Measured properties

composition, source, cell volume V [Å³]
"Bi (rhombohedral layered (hexagonal setting), R-3m, hexagonal axes, 6 atoms per cell, single crystal, 300 K, X-ray diffraction)", experimental, 212.3
"BiTe (tsumoite, P-3m1, 12 atoms per cell)", experimental, 407.3
"Al2Fe3(SiO4)3 (almandite (garnet, S1_4), Ia-3d, Z = 8)", experimental, 1525
"LiZnPH2O5 (Pca21, Z = 8, 293 K, diffraction)", experimental, 831.9
"Mg2FeH6 (cubic, Fm-3m, Z = 4, powder, diffraction)", experimental, 267.9
"LaSb (Fm-3m, Z = 4, diffraction)", experimental, 273.4
"Co (bcc, Im-3m, 2 atoms per cell)", experimental, 22.43
"Ho2RhIn8 (P4/mmm, Z = 1, single crystal, 1.6 K, single-crystal neutron diffraction)", experimental, 249.1
"CeRh3 (Cu3Au type, Pm-3m, Z = 1)", experimental, 65.79
"CuSbS2 (Pnma, 16 atoms per cell, diffraction)", experimental, 328.6
"NpSb (Fm-3m, Z = 4, 300 K)", experimental, 244.6
"SrFe12O19 (P63/mmc, Z = 2, diffraction)", experimental, 664.9
"Bi2Al4O9 (Pbam, Z = 2, rotating-crystal X-ray diffraction)", experimental, 357
"Nd3Ni13B2 (P6/mmm, 18 atoms per cell, diffraction)", experimental, 236.6
"CrO3 (Ama2, Z = 4, diffraction)", experimental, 235.3
"GeO2 (P42/mnm, Z = 2, diffraction)", experimental, 55.57